{"formula": "La6Co3Ag", "sg": "#11", "xc": "DFT-r2SCAN", "distance to the convex hull [meV per atom]": 98, "E_coh [eV per atom]": 4.07, "electronic DOS g(EF) [per eV per atom]": 0.66, "band-structure Sommerfeld coefficient γ_band [mJ/(mol K²)]": 15.6, "density [g/cm³]": 6.63}
{"formula": "Cs2MoBrCl5", "sg": "#107", "xc": "r2SCAN+U+rVV10", "heat capacity at constant volume (50 K) [J/(mol K)]": 101.7, "heat capacity at constant volume (100 K) [J/(mol K)]": 161.1, "heat capacity at constant volume (200 K) [J/(mol K)]": 201.6, "heat capacity at constant volume (298 K) [J/(mol K)]": 213.3, "heat capacity at constant volume (600 K) [J/(mol K)]": 221.4, "heat capacity at constant volume (1000 K) [J/(mol K)]": 223.2}
{"formula": "Sc8C3OS3", "sg": "#166", "xc": "DFT-r2SCAN", "distance to the convex hull [meV per atom]": 27, "E_coh [eV per atom]": 6.12, "electronic DOS g(EF) [per eV per atom]": 0.35, "band-structure Sommerfeld coefficient γ_band [mJ/(mol K²)]": 12.4, "density [g/cm³]": 3.62}
{"formula": "Ni6AlCu", "sg": "#12", "xc": "PBEsol+DMFT", "electronic heat capacity coefficient [mJ/(mol K²)]": 51.784}
{"formula": "Au2InGa", "sg": "P21/m", "xc": "DFT-r2SCAN", "distance to the convex hull [meV per atom]": 18, "E_coh [eV per atom]": 3.25, "electronic DOS g(EF) [per eV per atom]": 0.28, "band-structure Sommerfeld coefficient γ_band [mJ/(mol K²)]": 2.60, "density [g/cm³]": 12.24, "DFT+SOC formation energy [eV per atom]": -0.243}
{"formula": "L21 NbCo2Al", "xc": "PBEsol+DMFT", "electronic heat capacity coefficient [mJ/(mol K²)]": 25.776}
{"formula": "Ag2Au8Al", "sg": "C2/m", "xc": "DFT-r2SCAN", "distance to the convex hull [meV per atom]": 22, "E_coh [eV per atom]": 3.45, "electronic DOS g(EF) [per eV per atom]": 0.27, "band-structure Sommerfeld coefficient γ_band [mJ/(mol K²)]": 6.9, "density [g/cm³]": 15.95, "DFT+SOC formation energy [eV per atom]": -0.114}
{"formula": "La2Fe2I", "sg": "#194", "xc": "r2SCAN+rVV10", "distance to the convex hull [meV per atom]": 71, "E_coh [eV per atom]": 4.40, "electronic DOS g(EF) [per eV per atom]": 0.36, "band-structure Sommerfeld coefficient γ_band [mJ/(mol K²)]": 4.30, "density [g/cm³]": 6.44, "DFT+SOC formation energy [eV per atom]": -0.443}
{"formula": "Ca3Pd2P4", "sg": "C2/m", "xc": "DFT-r2SCAN", "distance to the convex hull [meV per atom]": 10, "E_coh [eV per atom]": 4.20, "electronic DOS g(EF) [per eV per atom]": 0.34, "band-structure Sommerfeld coefficient γ_band [mJ/(mol K²)]": 7.29, "density [g/cm³]": 4.36}
{"formula": "Sn6AsTe3S2", "sg": "#12", "xc": "r2SCAN+rVV10", "distance to the convex hull [meV per atom]": 62, "E_coh [eV per atom]": 3.40, "electronic DOS g(EF) [per eV per atom]": 0.30, "band-structure Sommerfeld coefficient γ_band [mJ/(mol K²)]": 8.4, "density [g/cm³]": 6.23, "DFT+SOC formation energy [eV per atom]": -0.258}
{"formula": "PtCu2Au8", "sg": "#12", "xc": "DFT-r2SCAN", "distance to the convex hull [meV per atom]": 40, "E_coh [eV per atom]": 3.72, "electronic DOS g(EF) [per eV per atom]": 0.30, "band-structure Sommerfeld coefficient γ_band [mJ/(mol K²)]": 7.7, "density [g/cm³]": 17.6, "DFT+SOC formation energy [eV per atom]": -0.015}
{"formula": "HfTi3P4", "sg": "#156", "xc": "DFT-r2SCAN", "distance to the convex hull [meV per atom]": 7, "E_coh [eV per atom]": 5.58, "electronic DOS g(EF) [per eV per atom]": 0.37, "band-structure Sommerfeld coefficient γ_band [mJ/(mol K²)]": 6.96, "density [g/cm³]": 5.74, "DFT+SOC formation energy [eV per atom]": -1.338}
{"formula": "SnIrSe", "sg": "#14", "xc": "DFT-r2SCAN", "heat capacity at constant volume (50 K) [J/(mol K)]": 20.4, "heat capacity at constant volume (100 K) [J/(mol K)]": 48.3, "heat capacity at constant volume (200 K) [J/(mol K)]": 66.3, "heat capacity at constant volume (298 K) [J/(mol K)]": 70.8, "heat capacity at constant volume (600 K) [J/(mol K)]": 73.8, "heat capacity at constant volume (1000 K) [J/(mol K)]": 74.4}
{"formula": "Sr2ZnBiN", "sg": "#11", "xc": "r2SCAN+rVV10", "S_vib(50 K) [J/(mol K)]": 28.0, "S_vib(100 K) [J/(mol K)]": 74.5, "S_vib(200 K) [J/(mol K)]": 142.5, "S_vib(298 K) [J/(mol K)]": 187.5, "S_vib(600 K) [J/(mol K)]": 271.0, "S_vib(1000 K) [J/(mol K)]": 334.0}
{"formula": "Sr3LaY2Te6", "sg": "#12", "xc": "r2SCAN+rVV10", "distance to the convex hull [meV per atom]": 44, "E_coh [eV per atom]": 4.62, "electronic DOS g(EF) [per eV per atom]": 0.45, "band-structure Sommerfeld coefficient γ_band [mJ/(mol K²)]": 12.8, "density [g/cm³]": 5.61, "DFT+SOC formation energy [eV per atom]": -1.801}
{"formula": "Y2Ga2Al", "sg": "#71", "xc": "DFT-r2SCAN", "distance to the convex hull [meV per atom]": 53, "E_coh [eV per atom]": 4.16, "electronic DOS g(EF) [per eV per atom]": 0.61, "band-structure Sommerfeld coefficient γ_band [mJ/(mol K²)]": 7.20, "density [g/cm³]": 5.24}
{"formula": "YPt5Ge2", "sg": "#71", "xc": "DFT-r2SCAN", "distance to the convex hull [meV per atom]": 58, "E_coh [eV per atom]": 5.77, "electronic DOS g(EF) [per eV per atom]": 0.49, "band-structure Sommerfeld coefficient γ_band [mJ/(mol K²)]": 9.12, "density [g/cm³]": 14.6, "DFT+SOC formation energy [eV per atom]": -0.702}
{"formula": "AuSn", "sg": "#70", "xc": "DFT-r2SCAN", "distance to the convex hull [meV per atom]": 41, "E_coh [eV per atom]": 3.43, "electronic DOS g(EF) [per eV per atom]": 0.46, "band-structure Sommerfeld coefficient γ_band [mJ/(mol K²)]": 2.18, "density [g/cm³]": 11.69, "DFT+SOC formation energy [eV per atom]": -0.088, "experimental value": "AuSn (P63/mmc): formation enthalpy -30.8 kJ/mol (solution calorimetry); AuSn (δ, NiAs type, P63/mmc): density 11.74 g/cm³"}
{"formula": "Zr5AgSn3", "sg": "#193", "xc": "DFT-r2SCAN", "S_vib(50 K) [J/(mol K)]": 44.1, "S_vib(100 K) [J/(mol K)]": 129.6, "S_vib(200 K) [J/(mol K)]": 260.1, "S_vib(298 K) [J/(mol K)]": 344.7, "S_vib(600 K) [J/(mol K)]": 497.7, "S_vib(1000 K) [J/(mol K)]": 612.0}
{"formula": "amorphous Te83Sb17", "xc": "r2SCAN+rVV10", "remark": "a learned potential made the glass", "vibrational entropy (300 K) [k_B per atom]": 6.23, "ZPE [meV per atom]": 16.0}
{"formula": "HfVSn2S8", "sg": "#156", "case": "(0001)-plane biaxial strain: +0.5%", "xc": "PBEsol+DMFT", "electronic heat capacity coefficient [mJ/(mol K²)]": 59.16}
{"formula": "PtV2Te6", "sg": "#12", "case": "two-dimensional structure, 2-layer stack", "xc": "PBEsol+DMFT", "electronic heat capacity coefficient [mJ/(mol K²)]": 72.567}
{"formula": "La3Pd2Ge7", "sg": "#10", "xc": "DFT-r2SCAN", "distance to the convex hull [meV per atom]": 59, "E_coh [eV per atom]": 4.66, "electronic DOS g(EF) [per eV per atom]": 0.34, "band-structure Sommerfeld coefficient γ_band [mJ/(mol K²)]": 9.6, "density [g/cm³]": 7.35}
{"formula": "YMgSn", "sg": "#139", "xc": "DFT-r2SCAN", "distance to the convex hull [meV per atom]": 0.0, "E_coh [eV per atom]": 3.71, "electronic DOS g(EF) [per eV per atom]": 0.33, "band-structure Sommerfeld coefficient γ_band [mJ/(mol K²)]": 2.31, "density [g/cm³]": 5.02, "DFT+SOC formation energy [eV per atom]": -0.680}
{"formula": "ScTi3Ni4", "sg": "#166", "xc": "DFT-r2SCAN", "distance to the convex hull [meV per atom]": 51, "E_coh [eV per atom]": 4.96, "electronic DOS g(EF) [per eV per atom]": 0.70, "band-structure Sommerfeld coefficient γ_band [mJ/(mol K²)]": 13.28, "density [g/cm³]": 6.22}
{"formula": "Ba2ZnIn3Sn4", "sg": "#115", "xc": "DFT-r2SCAN", "distance to the convex hull [meV per atom]": 41, "E_coh [eV per atom]": 3.00, "electronic DOS g(EF) [per eV per atom]": 0.26, "band-structure Sommerfeld coefficient γ_band [mJ/(mol K²)]": 6.1, "density [g/cm³]": 6.35, "DFT+SOC formation energy [eV per atom]": -0.427}
{"formula": "NiRh2Ir", "sg": "Pmmm", "xc": "DFT-r2SCAN", "distance to the convex hull [meV per atom]": 28, "E_coh [eV per atom]": 5.66, "electronic DOS g(EF) [per eV per atom]": 1.09, "band-structure Sommerfeld coefficient γ_band [mJ/(mol K²)]": 10.32, "density [g/cm³]": 14.4, "DFT+SOC formation energy [eV per atom]": 0.000}
{"formula": "CoRu5Sn6", "sg": "C2/m", "case": "+2.4% biaxial strain in the (001) plane", "xc": "PBEsol+DMFT", "electronic heat capacity coefficient [mJ/(mol K²)]": 68.20}
{"formula": "Sc2InS", "sg": "#160", "xc": "DFT-r2SCAN", "distance to the convex hull [meV per atom]": 55, "E_coh [eV per atom]": 4.64, "electronic DOS g(EF) [per eV per atom]": 0.46, "band-structure Sommerfeld coefficient γ_band [mJ/(mol K²)]": 4.36, "density [g/cm³]": 4.68}
{"formula": "ScTiFe3Re", "sg": "#160", "xc": "PBEsol+DMFT", "remark": "not the ground state", "electronic heat capacity coefficient [mJ/(mol K²)]": 50.724}
{"formula": "LaPd3Zn2", "sg": "#191", "xc": "DFT-r2SCAN", "distance to the convex hull [meV per atom]": 0.0, "E_coh [eV per atom]": 3.93, "electronic DOS g(EF) [per eV per atom]": 0.42, "band-structure Sommerfeld coefficient γ_band [mJ/(mol K²)]": 5.94, "density [g/cm³]": 9.07}
{"formula": "BaZn2Al2", "sg": "#139", "xc": "DFT-r2SCAN", "heat capacity at constant volume (50 K) [J/(mol K)]": 43.0, "heat capacity at constant volume (100 K) [J/(mol K)]": 86.0, "heat capacity at constant volume (200 K) [J/(mol K)]": 112.5, "heat capacity at constant volume (298 K) [J/(mol K)]": 119.0, "heat capacity at constant volume (600 K) [J/(mol K)]": 123.0, "heat capacity at constant volume (1000 K) [J/(mol K)]": 124.0}